Within r²SCAN, MoPt2 in Immm is found to have a mean atomic volume of 15.1 Å³/atom. As measured, it has a volume of 14.77 Å³/atom (diffraction). rhombohedral H5 Ni4 in R-3m was studied in r²SCAN, where its mean atomic volume equals 6.0 Å³/atom. orthorhombic Al1 Cu1 Pt1 in Imm2 was studied in LDA, where its mean atomic volume equals 13.1 Å³/atom. ThCr2Si2-type LaIr<sub>2</sub>Si<sub>2</sub> was studied in PBE, where its mean atomic volume equals 17.8 Å³/atom. In experiments on LaIr2Si2 (I4/mmm), the volume is 17.18 Å³/atom (diffraction). InAlN2 in R-3m was studied in PET-OMat-S (machine-learned potential), where its mean atomic volume equals 10.7 Å³/atom. Within PBE, orthorhombic cesium vanadium trioxide (CsVO<sub>3</sub>) in Pbcm is found to have a mean atomic volume of 22.7 Å³/atom. Experimentally, it has a volume of 19.11 Å³/atom (diffraction). Within PBE, monoclinic Ge1 Rh2 S3 in P2<sub>1</sub> is found to have a mean atomic volume of 16.1 Å³/atom. Within PBEsol, zinc-blende cadmium(II) telluride in F-43m ((001) biaxial strain, ε = +1.5%) is found to have a mean atomic volume of 34.2 Å³/atom. In the lab, unstrained CdTe (F-43m) shows a volume of 34.01 Å³/atom (diffraction).